First-principles data

hexagonal MoO3 (P63/m, hexagonal) by HSE06 => theoretical band gap 4.3 eV [observed: MoO3 (orthorhombic layered, Pnma): band gap = 3.0 eV]
Hf3TeS5 (P31m) by HSE12 => theoretical band gap 1.7 eV
trigonal BaLa4Ti4O15 (P3c1, trigonal) by HSEsol => theoretical band gap 4.6 eV [observed: BaLa4Ti4O15 (P-3c1): band gap = 3.85 eV (powder, diffuse reflectance onset)]
trigonal CaSn2Se3 (P-3m1, trigonal) by HSE03 => theoretical band gap 0.5 eV
B-V2O5 (C2/c, monoclinic), +3% [001]/[010] shear strain by r2SCAN+D3(BJ) => theoretical band gap 1.7 eV [observed: unstrained V2O5 (Pmmn): optical gap = 2.31 eV (powder, diffuse reflectance)]
monoclinic ordered Si0.25Ge0.75N (Pm, monoclinic) by HSE06 => theoretical band gap 2.1 eV
triclinic C18H14Cl2PdS2 (P-1, triclinic) by HSE06 => theoretical band gap 3.4 eV
monoclinic CaIn2SiO6 (Cc, monoclinic), -3.6% biaxial strain parallel to (001), zero out-of-plane strain by r2SCAN0 => theoretical band gap 5.2 eV
ZnCu2Ag (P4/mmm) by HSE12s => theoretical band gap 0.0 eV
Co6PtNi (C2/m), -1.2% uniaxial strain along [100] by HSE06 => theoretical band gap 0.0 eV
hexagonal CaAg2Al3 (P6/mmm, hexagonal) by r²SCAN => theoretical band gap 0.0 eV
GdYMn2Fe2Si4 (C222) by GGA-PBEsol => theoretical band gap 0.0 eV
clinopyroxene CaNiGe2O6 by r²SCAN => theoretical band gap 2.7 eV
orthorhombic AlPS4 (I222, orthorhombic) by HSE06 => theoretical band gap 3.5 eV
rhombohedral Rb3Er3PaS8 (R-3m, rhombohedral) by HSE06 (remark: 4f levels left out) => theoretical band gap 1.9 eV
Li2MgBr2Cl2 (Cmmm) by HSE06 => theoretical band gap 6.3 eV